DFT results

Calculations on RuSe2 (Pa-3) with DFT-r2SCAN yield a heat of formation of -0.52 eV atom⁻¹. Experimentally, RuSe2 (Pa-3) has a formation enthalpy of -160 kJ/mol (at 298 K, from decomposition pressures).
With DFT-HSE06, we obtain for SnZn4Se4Te (R3m) (remark: doubtful: it includes the strain energy of another functional's geometry) a heat of formation of -0.53 eV atom⁻¹.
With DFT (LDA), we obtain for tetragonal Al4 As2 P1 Sb1 (#121) (remark: doubtful: it includes the strain energy of another functional's geometry) a heat of formation of -0.40 eV atom⁻¹.
Calculations on Ni2PdSb6 (P-31m) with DFT-r2SCAN yield a heat of formation of -0.22 eV atom⁻¹.
With DFT-r2SCAN, we obtain for a random mixed crystal of CaSn0.625Zr0.375O3 (#62) a heat of formation of -2.91 eV atom⁻¹.
Calculations on trigonal Cs2 Ge4 O7 (#164) with DFT-r2SCAN yield a heat of formation of -1.76 eV atom⁻¹.
Calculations on TiLiB (Cmcm) with PET-OMAD-S (machine-learned potential) yield a heat of formation of -0.39 eV atom⁻¹.
Calculations on tetragonal Ga5 In1 Zn1 (#123) with DFT-r2SCAN yield a heat of formation of 0.11 eV atom⁻¹.
Calculations on cubic B1 Ru2 V1 (#225) with DFT-r2SCAN yield a heat of formation of -0.19 eV atom⁻¹.
Calculations on tetragonal lanthanum vanadate (#141) with DFT-r2SCAN yield a heat of formation of -3.33 eV atom⁻¹.
With DFT-PBEsol, we obtain for orthorhombic Ni7 Rh1 V8 (#44) a heat of formation of -0.15 eV atom⁻¹.
With DFT-r2SCAN, we obtain for orthorhombic B1 Li2 Na1 O3 (#59) a heat of formation of -2.32 eV atom⁻¹.
Calculations on rhombohedral Ba1 Ga1 Pd1 Sr1 (#160) with DFT-PBEsol yield a heat of formation of -0.52 eV atom⁻¹.
With DFT-r2SCAN, we obtain for triclinic Co2 Ni2 Pt7 (#2) a heat of formation of -0.11 eV atom⁻¹.
Calculations on CsSmGeSe4 (P212121) with vdW-DF-cx yield a heat of formation of -1.18 eV atom⁻¹.
Calculations on Sr4Au4InAg3 (P1) with DFT-PBEsol yield a heat of formation of -0.53 eV atom⁻¹.
With r2SCAN+U, we obtain for K2Fe4O7 (P-31m) a heat of formation of -1.77 eV atom⁻¹.
Calculations on orthorhombic In2 K2 O2 S1 Te1 (#25) with SevenNet-0 (machine-learned potential) yield a heat of formation of -1.07 eV atom⁻¹.
With r2SCAN-L, we obtain for VFe2Pt2 (C2/m) (remark: doubtful: it includes the strain energy of another functional's geometry) a heat of formation of -0.25 eV atom⁻¹.
Calculations on Ni5SiAs (P4/mmm) with DFT (LDA) yield a heat of formation of -0.42 eV atom⁻¹.
With BLYP, we obtain for RhPdZnAl (P4mm) (remark: doubtful: it includes the strain energy of another functional's geometry) a heat of formation of -0.72 eV atom⁻¹.
Calculations on MgInGaSiO6 (R3) with BEEF-vdW yield a heat of formation of -2.20 eV atom⁻¹.
Calculations on tetragonal Co1 Pt3 (#123) with PET-OMat-S (machine-learned potential) yield a heat of formation of -0.08 eV atom⁻¹.
With DFT-r2SCAN, we obtain for orthorhombic Ge1 Nb14 W1 (#65) a heat of formation of -0.06 eV atom⁻¹.